Computed values

Formula & Space group & System & Theory & Remark & Maximum zone-center phonon frequency (no LO-TO splitting) [cm^-1] & observed \\
\hline
CoMgO$_2$ & P3m1, No. 156 & - & MACE-MPA-0 (machine-learned potential) & not the ground state; without LO-TO splitting & 523 & - \\
3C-silicon carbide & - & -3% uniaxial deformation along [001] & DFT-PBEsol & without LO-TO splitting & 802 & unstrained SiC (3C (zinc blende), F-43m): highest zone-centre phonon 797.5 cm⁻¹ (292 K, FTIR reflectance) \\
Ag$_2$In$_3$ & P-3m1, No. 164 & - & DFT-PBEsol & without LO-TO splitting & 139 & - \\
KAlF4 & Amm2 & - & DFT-r2SCAN & without LO-TO splitting & 698 & - \\
AlRuTa$_2$ & I4/mmm, No. 139 & - & PET-OMAD-S (machine-learned potential) & doubtful: it relaxed to a cell whose proportions differ from the given one's by over 8%; without LO-TO splitting & 377 & - \\
VNb & Pm-3m & - & DFT-PBE & without LO-TO splitting & 238 & - \\
BaHg$_2$Se$_7$Si$_2$ & Pc, No. 7 & - & PET-MAD-S 1.6 (machine-learned potential) & without LO-TO splitting & 464 & - \\
F$_6$LuNa$_3$ & R3, No. 146 & - & DFT-r2SCAN & without LO-TO splitting & 476 & - \\
AlGaNP & P3m1, No. 156 & +1.2% uniaxial deformation along [11-20] & DFT (LDA) & without LO-TO splitting & 670 & - \\
half-Heusler yttrium palladium bismuthide & F-43m, No. 216 & - & DFT-PBEsol & without LO-TO splitting & 163 & - \\
PbTiO3 & P4mm & +2.25% biaxial strain in the (001) plane, other dimensions held & DFT-PBEsol & without LO-TO splitting & 661 & unstrained PbTiO3 (tetragonal, P4mm): highest zone-centre phonon 794 cm⁻¹ (single crystal, A1(LO3) mode, Raman) \\
CMoW & I-4m2, No. 119 & - & DFT-PBEsol & without LO-TO splitting & 764 & - \\
C1 Mo1 N2 Ti2 & P3m1 & - & DFT-PBEsol & without LO-TO splitting & 677 & - \\
B1 lead telluride & - & - & DFT-PBEsol & without LO-TO splitting & 42 & highest zone-centre phonon 25.81 cm⁻¹ (rocksalt, single crystal, 100 K, inelastic neutron scattering) \\
Cl$_6$Pb$_4$S & Imm2, No. 44 & - & r2SCAN+rVV10 & without LO-TO splitting & 294 & - \\
AgAl$_2$Ti & I-4m2, No. 119 & - & EAM (force field) & without LO-TO splitting & 264 & - \\